DFT results

With HSE, we obtain for AgW₅ in Cmmm, orthorhombic (-2% (001) biaxial strain) a N(E) within ~0.2 eV of EF of 0.453 states/eV per atom, an E_strain of 21.99 meV atom⁻¹ and an avg. in-plane stress (+ = tension) of -11.58 GPa.

With rev-vdW-DF2, we obtain for a sheet of Cu2STe in P4mm (2 layers) a N(E) within ~0.2 eV of EF of 0.665 states/eV per atom.

With PBEsol+SOC, we obtain for FeNiAs in P-62m (spins parallel) a N(E) within ~0.2 eV of EF of 0.791 states/eV per atom, a maximum local spin moment of 1.511 μB and a maximum absolute site-resolved orbital moment m_orb of 0.048 μB.

As measured, DyIr2Si2 (I4/mmm) has an ordered moment of 10 μB (for Dy, neutron diffraction and Mössbauer study). Calculations on DyIr₂Si₂ in I4/mmm, tetragonal with r²SCAN yield a N(E) within ~0.2 eV of EF of 0.503 states/eV per atom, a near-EF spin polarization of -44.88 % and a maximum local spin moment of 4.635 μB.